Simulation summary

trigonal SP₂O₆F₂ (P-3, trigonal)
functional: HSE06+BSE
binding energy E_bind of the lowest momentum-direct exciton: 1.015 eV
lowest dipole-allowed exciton energy: 3.810 eV
real part of the complex refractive index at 589 nm with excitonic effects: 2.021

rhombohedral AuPtLa₂ (R3m, rhombohedral)
functional: PET-MAD-S 1.6 (machine-learned potential)
lowest zone-centre optic mode frequency (negative when imaginary): 60.12 cm^-1

cubic RuNb₃ (Fm-3m, cubic)
functional: DFT (PBEsol)
mean atomic volume: 16.2 Å³/atom

triclinic C₄H₁₂F₄O₂Se₂Sn₂ (P-1, triclinic), uniaxial strain ∥ [100]: +2.4%
functional: HSE06+D3
remark: doubtful: the cell may not be fully relaxed
direction-averaged hole mass mh (harmonic mean): 2.276 m₀
elastic strain energy: 0.018 meV atom⁻¹
uniaxial stress (tension positive): 0.218 GPa

smithsonite (ZnCO3) (R-3c)
functional: vdW-DF3-opt2
mean atomic volume: 9.4 Å³/atom
expt.: volume = 9.39 Å³/atom (diffraction)

beta-tin(II) selenide, (001)-plane biaxial strain: -3%
functional: DFT (r2SCAN)
remark: doubtful: the gap is so narrow that the bands may be inverted
direction-averaged hole mass mh (harmonic mean): 0.093 m₀
expt.: unstrained SnSe (orthorhombic, Pnma): hole mass = 0.15 m_e (density-of-states)

triclinic CoPO₅H (P-1, triclinic)
functional: r²SCAN+U
energy above hull (E_hull): 127 meV atom⁻¹
crystallographic density Dx: 3.72 g/cm^3

monoclinic SnCu₅ (C2/m, monoclinic)
functional: hybrid DFT (HSE06)
density of states N(E) averaged over approximately EF ± 0.2 eV: 0.211 states/eV per atom